Simulation summary

compound & space group & system & method & remark & result & observed \\
\hline
SiPBr & #31 & - & HSE06 hybrid DFT & - & calculated E$_g$ (direct) 2.79 eV & - \\
B4 ZnO & - & - & GGA-PBE & - & ΔE$_f$ -1.42 eV atom⁻¹ & formation enthalpy -350.5 kJ/mol (hexagonal, 298 K) \\
KBaGe3Te & Cmcm & - & r2SCAN+rVV10 & - & ΔE$_f$ -0.66 eV atom⁻¹ & - \\
GdRh$_6$SnB$_2$ & #225 & - & r2SCAN meta-GGA & - & mass density 10.63 g/cm^3; cohesive energy E$_c$ 5.81 eV atom⁻¹; total density of states (TDOS) at E$_F$ 0.58 per eV per atom & - \\
K2NaAlF6 & Fm-3m & - & GGA-PBEsol & - & cell parameter a 8.118 Å; mass density 3.007 g/cm^3; average nearest-neighbour interatomic distance 2.074 Å & a = 8.122 Å (cubic elpasolite), density 3.002 g/cm³ (elpasolite, calculated from X-ray cell) \\
Ca4Bi2O & I4/mmm & - & r2SCAN meta-GGA & - & V/N 26.4 Å3/atom & - \\
NiB & #63 & biaxial ε$_∥$ = +1%, (001) plane & GGA-PBEsol & - & average DOS within approximately ±0.2 eV of the Fermi level 0.290 states/eV per atom; mean Fermi speed 4.479 10⁵ m/s; direction-averaged Drude plasma frequency 4.899 eV; direction-averaged ρλ 10.93 10⁻¹⁶ Ω m²; elastic strain energy 2.177 meV atom⁻¹; average in-plane stress (tensile positive) 4.400 GPa & - \\
RbSb4F13 & P1 & - & r2SCAN+D3 & - & magnetic moment per atom 0.00 μ_B/atom & - \\
FeRhIr4 & P4/mmm & - & r2SCAN meta-GGA & - & magnetic moment per atom 0.00 μ_B/atom & - \\
BiNb6S8 & P-3 & - & r2SCAN+rVV10 & - & magnetic moment per atom 0.00 μ_B/atom & - \\
Bi$_2$Hg$_2$Te$_3$ & #164 & - & r2SCAN+rVV10 & - & magnetic moment per atom 0.00 μ_B/atom & - \\
rorisite (CaFCl) & #129 & under biaxial strain of +3% in the (001) plane, other dimensions fixed & GGA-PBEsol & - & electron effective mass m* 0.68 m_0 & - \\
ε-HfH$_2$ & - & - & GGA-PBEsol & without LO-TO splitting & highest phonon wavenumber at q = 0 (without LO–TO splitting) 1383 cm-1 & - \\
KBH4 & P63mc & - & GGA-PBE & - & calculated E$_g$ (direct) 6.01 eV & - \\
B2 TiRu & #221 & at 10 GPa & r2SCAN meta-GGA & - & average DOS within approximately ±0.2 eV of the Fermi level 0.225 states/eV per atom; mean Fermi speed 7.810 10⁵ m/s & - \\
bcc V & - & at 16 GPa & r2SCAN meta-GGA & - & electron MFP at room temperature 1.633 nm & - \\
LuAuSi & #187 & - & GGA-PBE & - & magnetic moment per atom 0.00 μ_B/atom & - \\
GeSiC2 & P-4m2 & -0.5% uniaxial strain along [001] & vdW-DF-cx & - & electron effective mass m* 0.30 m_0 & - \\
4H-CdI$_2$ & #186 & 2D sheet, 2 ML & DFT-LDA & - & energy of cleavage 0.12 J/m^2 & - \\
MgMoF$_6$ & #148 & - & r2SCAN+U & the magnetic order is undecided & magnetic moment per atom 0.25 μ_B/atom & - \\
Li$_3$MgPd$_2$Ge$_2$ & #160 & - & r2SCAN, from the optical spectrum & - & Drude plasma energy ħω_p 6.89 eV & - \\
TaVO$_2$(PO$_4$)$_2$ & #85 & - & r2SCAN meta-GGA & - & ΔE$_f$ -2.59 eV atom⁻¹ & - \\
Li3Sb & Fm-3m & - & GW (G0W0@PBE) & - & calculated band gap E$_g$ 1.36 eV & band gap 1.25 eV (β) \\
wurtzite-derived Zn$_2$SbN$_3$ & - & - & r2SCAN meta-GGA & - & calculated E$_g$ (direct) 0.65 eV & Zn2SbN3 (alloy, P63mc): band gap 1.55 eV (film, 4.25 K, near-band-edge photoluminescence) \\
rock-salt TaC & - & at 2 GPa & GGA-PBEsol & - & calculated band gap E$_g$ 0.00 eV & - \\
BiSb$_5$Te$_9$ & #8 & 2D sheet, 2 ML & r2SCAN+D3(BJ) & - & energy of cleavage 0.32 J/m^2 & - \\
ordered Zn$_{0.5}$Hg$_{0.5}$Se & #156 & - & PBE+D3(BJ) & - & ΔE$_f$ -0.38 eV atom⁻¹ & - \\
Li$_4$Mo$_5$O$_{10}$ & #2 & - & r2SCAN+U & - & magnetic moment per atom 0.00 μ_B/atom & - \\
ScCuZnP$_2$ & #156 & - & r2SCAN meta-GGA & - & magnetic moment per atom 0.00 μ_B/atom & - \\
La$_3$Cr$_2$N$_6$ & #139 & nonmagnetic calculation & r2SCAN meta-GGA & - & V/N 13.4 Å3/atom & - \\
Rb$_2$SiF$_6$ & #225 & - & GGA-PBEsol & - & electron effective mass m* 0.53 m_0 & - \\
wurtzite MgSe & #186 & biaxial ε$_∥$ = -2%, (0001) plane & GLLB-SC & - & hole conductivity effective mass (directional harmonic mean) 0.719 m_0 & - \\